Crystal, Symmetry, Functional, Result, experiment
monoclinic AgVF6, C2/m, r2SCAN, computed least direct gap 1.10 eV, -
LiReO4, P-1, HSE06, computed least direct gap 5.74 eV; computed band gap with spin-orbit coupling 5.71 eV; computed least direct gap with spin-orbit coupling 5.71 eV, -
Ni6CoMn8O23F, P1, HSE06, computed least direct gap 2.39 eV; density 5.58 g/cm³; energy above competing phases 28 meV/atom, -
LuCoH3, Cmcm, HSE06, computed least direct gap 1.01 eV, -
monoclinic dibarium ferrite (Ba2Fe2O5), C2/c, HSE06, computed least direct gap 4.44 eV, -
rhombohedral Ca7Mg2Sb2Te6, R-3m, HSE06, computed least direct gap 0.78 eV; computed band gap with spin-orbit coupling 0.58 eV, -
monoclinic Zn2PaNpO8, C2/m, HSE06, computed least direct gap 2.48 eV; computed band gap with spin-orbit coupling 2.19 eV; computed least direct gap with spin-orbit coupling 2.19 eV, -
rhombohedral scandium(III) sulfide (Sc2S3), R-3, r2SCAN, computed least direct gap 2.11 eV, Sc2S3 (Fddd): band gap = 2.8 eV
monoclinic RbTlGeOSeS, C2/m, HSE06, computed least direct gap 2.87 eV; computed band gap with spin-orbit coupling 2.70 eV; computed least direct gap with spin-orbit coupling 2.72 eV, -
HgGa4Sb4Se, R3m, GW (G0W0@HSE06), computed least direct gap 0.62 eV; quasiparticle weight at valence top 0.77; quasiparticle weight at conduction bottom 0.78, -
RbLaTeSe, R3m, HSE06, computed least direct gap 2.91 eV; computed band gap with spin-orbit coupling 2.15 eV; computed least direct gap with spin-orbit coupling 2.76 eV, -
CsCl-type thallium iodide, Pm-3m, HSE06, computed least direct gap 2.57 eV; computed band gap with spin-orbit coupling 1.27 eV, "TlI (Cmcm): band gap = 2.87 eV (single crystal, 2 K, polarised reflectance), band gap = 2.8 eV"